DFT results

rhombohedral FeHfNS2 (R-3m, rhombohedral) | r²SCAN+rVV10 | average volume per atom 15.4 Å3/atom
monoclinic Ag3RuF7 (Cm, monoclinic) | DFT (PBEsol) | average volume per atom 14.3 Å3/atom
Cu2ReCl6 (R-3) | r²SCAN+rVV10 | average volume per atom 21.1 Å3/atom
KIrS2 (P-3m1) | PET-MAD-S 1.6 (machine-learned potential) | average volume per atom 20.3 Å3/atom
tetragonal UCu2Si2 (I4/mmm, tetragonal) | r2SCAN meta-GGA | average volume per atom 15.8 Å3/atom [observed: volume 15.75 Å³/atom (diffraction)]
MnAg3Zn4 (P4/mmm) | MACE-MPA-0 (machine-learned potential) | average volume per atom 15.5 Å3/atom
orthorhombic ZrAlB4 (Pmmm, orthorhombic), m/n superlattice, m = 1, n = 1 | DFT (PBEsol) | average volume per atom 9.3 Å3/atom
tetragonal ZrCuAl2 (P4/mmm, tetragonal) | OFR2 | average volume per atom 16.0 Å3/atom
tetragonal LaCo2BGe (I4mm, tetragonal) | PET-OMat-S (machine-learned potential) | average volume per atom 15.5 Å3/atom
tetragonal Zn2AlPN4 (I-4, tetragonal) | r2SCAN meta-GGA | average volume per atom 10.4 Å3/atom
rhombohedral MgHg6Se6Te (R3m, rhombohedral) | PET-OMat-S+D3(BJ) (machine-learned potential) | average volume per atom 29.9 Å3/atom
Hf3Ti3GeSi2 (P-62m) | HSE06 hybrid DFT | average volume per atom 17.3 Å3/atom
monoclinic InZr2SiN5 (P2_1/m, monoclinic) | r2SCAN meta-GGA | average volume per atom 12.5 Å3/atom
hexagonal Sc3Mg3Pt2Au (P-62m, hexagonal) | r2SCAN meta-GGA | average volume per atom 19.2 Å3/atom
rhombohedral CsIBr2 (cesium dibromoiodate(I)) (R-3m, rhombohedral) | r²SCAN+rVV10 | average volume per atom 59.2 Å3/atom
orthorhombic V5Fe (Cmmm, orthorhombic) | MACE-MPA-0 (machine-learned potential) | average volume per atom 12.9 Å3/atom
tetragonal SrAuSi (I-4m2, tetragonal) | HSE12s | average volume per atom 24.6 Å3/atom
triclinic SrCa3Rh (P-1, triclinic) | r2SCAN meta-GGA | average volume per atom 36.0 Å3/atom
monoclinic C14H6N4O7 (P2_1, monoclinic) | r²SCAN+rVV10 | average volume per atom 10.6 Å3/atom
rhombohedral Ba6PtAgAu2 (R3, rhombohedral) | r2SCAN meta-GGA | average volume per atom 43.5 Å3/atom
monoclinic La2Zn2Si (C2/m, monoclinic) | r2SCAN meta-GGA | average volume per atom 24.5 Å3/atom
Ag2ZrTeO6 (R-3) | r2SCAN meta-GGA | average volume per atom 12.3 Å3/atom
tetragonal Ga2Se2Te (I4_1md, tetragonal), uniaxial strain ε = -1% along [001] | r²SCAN-L | average volume per atom 28.8 Å3/atom [observed: unstrained Ga2Se2Te (I41md): volume 28.26 Å³/atom (diffraction)]
3R-WS2 (R3m), -1.6% uniaxial strain along [1-100] | optB88-vdW | average volume per atom 18.1 Å3/atom [observed: unstrained WS2 (R3m): volume 17.74 Å³/atom (diffraction)]
trigonal RbSrPuBr6 (P-31c, trigonal) | r²SCAN+rVV10 | average volume per atom 39.7 Å3/atom
rhombohedral Ge2S3H2 (R-3, rhombohedral), (0001) biaxial strain, ε = -0.75% | HSE06+D3 | average volume per atom 21.6 Å3/atom
orthorhombic Mn4FeB5 (Pnma, orthorhombic) | r2SCAN meta-GGA | average volume per atom 8.3 Å3/atom
monoclinic Hf3SnO2 (C2/m, monoclinic) | HSEsol | average volume per atom 15.4 Å3/atom
monoclinic BiSbSe4 (C2/m, monoclinic) | r²SCAN+rVV10 | average volume per atom 27.7 Å3/atom
SrGaS3 (P21/c) | r2SCAN meta-GGA | average volume per atom 23.5 Å3/atom
monoclinic BaLaAlO4 (P2_1/m, monoclinic) | r2SCAN meta-GGA | average volume per atom 16.6 Å3/atom
monoclinic Ca2Pt2GaSn3 (Cm, monoclinic) | r2SCAN meta-GGA | average volume per atom 21.9 Å3/atom